DFT results

Q: What does DFT-r2SCAN give for YSc2MgRh4 (R-3m)?
A: The DOS at the Fermi level is 0.30 per eV per atom.

Q: What does r2SCAN + spin-orbit coupling give for CuInTeS (Cc) (remark: The undoped crystal's own electrons and holes change the coefficient by 10 μV/K or more up to 10¹⁸ per cm³ at 600 K and up to 10¹⁹ at 900 K, and the second set's often at heavier doping and lower temperature too. Those values, of which some even have their sign reversed, hang on the gap, and on giving electrons and holes the same relaxation time. r2SCAN usually makes a gap too narrow. HSE06 gives these bands a gap of 1.00 eV)?
A: The intrinsic Seebeck coefficient along the least conductive principal axis at 300 K is -572 uV/K, the intrinsic Seebeck coefficient along the least conductive principal axis at 600 K is -275 uV/K and the intrinsic Seebeck coefficient along the least conductive principal axis at 900 K is -173 uV/K.

Q: What does DFT-r2SCAN give for a dilute Sr solute in dhcp La (P63/mmc) (remark: it replaces La)?
A: The solution energy referenced to the solute's elemental chemical potential is 0.46 eV, the enthalpy of dissolution per solute atom at saturation is 0.46 eV and the solute-induced volume change is 13.6 Å³ per solute atom.

Q: What does DFT-r2SCAN give for SmHP4O12 (P-1)?
A: The shear modulus G is 31.9 GPa, the tensile modulus is 72.4 GPa, the Poisson's ratio (μ) is 0.14, the D_calc is 3.35 g/cc, the K is 27.3 GPa and the universal anisotropy is 1.7.

Task: estimate the r2SCAN+D3(BJ) result for RnF3 (P21/c) (on the lattice of XeF3) (remark: doubtful).
Answer: hole effective mass (harmonic mean over directions) 4.643 mₑ

Q: What does DFT-r2SCAN give for L10 PtHg?
A: The platinum 5d occupation number per atom is 9.3, the barycentre of the filled part of the Pt 5d band referenced to the Fermi energy is -2.68 eV, the mercury 5d occupation number per atom is 9.9 and the barycentre of the filled part of the Hg 5d band referenced to the Fermi energy is -7.71 eV.

Q: What does DFT-r2SCAN give for CaRu6As4 (P-6m2)?
A: The V_zz(Ca) is -0.89 ×10²¹ V/m², the (V_xx − V_yy)/V_zz at the Ca site is 0.00, the magnitude of C_Q(Ca) is 0.874 MHz and the highest Ca NQR frequency is 0.187 MHz.

Task: estimate the DFT-r2SCAN result for Ti2SnN (P6_3/mmc).
Answer: ΔH_f -1.15 eV per atom

Task: estimate the r2SCAN+rVV10 result for an AgTe2Se(110) slab (I4mm) (outermost layer AgTe2Se, subsurface AgTe2Se).
Answer: perpendicular relaxation of the outermost selenium atoms away from the slab's central plane -0.14 Å and perpendicular relaxation of the outermost silver atoms away from the slab's central plane -0.14 Å

Q: What does DFT-r2SCAN give for Ta2Co2GaSb (I-42d)?
A: The V_zz(Ta) is 4.37 ×10²¹ V/m², the (V_xx − V_yy)/V_zz at the Ta site is 0.76, the magnitude of C_Q(Ta) is 335 MHz, the highest Ta NQR frequency is 67.4 MHz, the V_zz(Co) is 2.49 ×10²¹ V/m² and the (V_xx − V_yy)/V_zz at the Co site is 0.94.

Task: estimate the rev-vdW-DF2 result for BiSeI (P2_1/m).
Answer: mean atomic volume 35.6 Å³ per atom
Measurements on BiSeI (Pnma) find a volume of 32.34 Å³/atom (293 K, diffraction).

Task: estimate the DFT-PBEsol result for MnCo4Ga3 (R-3m) (-2.4% isotropic strain within the (0001) plane).
Answer: lowest q = 0 optical phonon frequency ν_opt (minus sign if imaginary) 144.9 cm^-1

Task: estimate the r2SCAN+rVV10 result for the tetragonal LaOBr(001)/α-GaGeTe(0001) interface.
Answer: interfacial work of separation 0.183 J m-2, minimum distance across the interface d_min 3.81 Å and interfacial dipole shift -0.0664 eV

Q: What does DFT-r2SCAN give for a NiV4S8(31-2) slab (C2/m) (outermost layer S, subsurface S and V, from the bulk band edges)?
A: The surface ionization energy is 5.58 eV.

Q: What does DFT-r2SCAN give for Y3ScFe8 (R3m)?
A: The plasma frequency ω_p is 3.03 eV, the root-mean-square Fermi velocity is 2.22 ×10⁵ m/s, the bulk resistivity × electron mean free path is 16.8 ×10⁻¹⁶ Ω m², the lowest free-carrier plasma energy is 2.98 eV, the largest principal plasma frequency is 3.05 eV and the ρλ product along the best axis is 16.1 ×10⁻¹⁶ Ω m².

Task: estimate the DFT-r2SCAN result for LaAgCu2F8 (I-4).
Answer: mean atomic volume 13.7 Å³ per atom

Task: estimate the DFT-r2SCAN result for Ga6(BO3)5F3 (P6_3/m).
Answer: gallium 4s occupation number per atom 0.5, occupied Ga 4s band center relative to the valence band maximum -6.12 eV, gallium 4p occupation number per atom 0.7, occupied Ga 4p band center relative to the valence band maximum -4.05 eV, boron 2p occupation number per atom 1.0 and occupied B 2p band center relative to the valence band maximum -4.01 eV

Q: What does r2SCAN+rVV10 give for C14 MgZn2?
A: The ΔH_f is -0.16 eV per atom.
In experiments on it, the formation enthalpy is -32.7 kJ/mol (MgZn2 type (C14), 298 K).

Task: estimate the DFT-r2SCAN result for Ca2Mg(CO3)3 (P31c) (at 300 K).
Answer: wavenumber below which vibrational modes carry 50% of the heat current 78 cm^-1

Task: estimate the DFT-r2SCAN result for La2AgSi (Pmmm).
Answer: electronic density of states near the Fermi level (within about 0.2 eV) 0.686 states/eV per atom, average v_F 3.629 10⁵ m/s, polarization-averaged intraband plasma energy 3.650 eV and direction-averaged ρλ 19.20 10⁻¹⁶ Ω m²

Q: What does DFT-PBEsol give for Ca3AgAl3Sn2 (P-62m)?
A: The lowest q = 0 optical phonon frequency ν_opt (minus sign if imaginary) is 76.50 cm^-1, the phonon contribution to the basal-plane electrical resistivity at 300 K is 32.80 micro-ohm cm, the phonon-limited electrical resistivity ρ_c at 300 K is 31.86 micro-ohm cm, the e-ph coupling constant is 0.267 and the mean free path of electrons at 300 K is 11.31 nm.

Task: estimate the r2SCAN+rVV10 result for Tl2Mg(CO3)2 (R-3).
Answer: electron effective mass m* 0.73 mₑ

Q: What does r2SCAN with HSE06 band edges give for C on N's site in α-Si3N4 (P31c) (site 2a at 0 0 0.29, in the growth that favours it most)?
A: The formation energy for E_F in the middle of the band gap is 1.27 eV.

Q: What does DFT-r2SCAN give for Ba4SnBi (I4_1/amd)?
A: The V_zz(Bi) is -1.20 ×10²¹ V/m², the (V_xx − V_yy)/V_zz at the Bi site is 0.00, the magnitude of C_Q(Bi) is 12.2 MHz and the highest Bi NQR frequency is 2.04 MHz.